Calculated properties

Compound, Symmetry, Case, Theory, V/N [Å3/atom], expt.
Pt6AuSn, P4/mmm, -, r²SCAN, 16.0, -
Pb2SnSi3C6, P1, -, r²SCAN+rVV10+SOC, 13.9, -
Mg2Zn2Se3Te, Cm, -, PET-OMAD-S (machine-learned potential), 22.0, -
SnBi3As6, R3m, -, r²SCAN+rVV10, 26.0, -
SrSnSe3, C2, -, GGA-PBEsol, 30.6, -
PaNpPu2S4, P2/m, -, r²SCAN, 22.0, -
LaMgGeSi, I4_1/amd, -, r²SCAN, 22.1, -
BaLaPd4In2, P-6m2, -, r²SCAN, 24.0, -
Ba2OBr2, Ibam, -, r²SCAN, 31.8, -
stannite Cu2HgGeS4, I-42m, -2% uniaxial strain along [100], HSE, 20.1, unstrained Cu2HgGeS4 (I-42m): volume = 19.84 Å³/atom (diffraction)
Mo5S2Se6Te2, P3m1, -, rVV10, 21.7, -
In6Si5, R-3c, -, r²SCAN+D3(BJ)-ATM, 23.6, -